Calculated properties

PET-OMAD, anharmonic (SCPH), at 300 K, on a structure that the potential relaxed and DFT didn't run on CsSnVO4 (space group P3m1), temperature: 300 finished: SCPH vibrational entropy S_vib at 300 K (MLIP) = 216.3 J/(mol K)
PET-OMat, by thermodynamic integration run on beta-AlNi finished: melting temperature Tm calculated with a foundation potential = 1874 K, heat of fusion by a universal potential = 56.6 kJ/mol, ΔV/V on melting (uMLIP) = 10.5 % [lab value: melting point = 1911 K]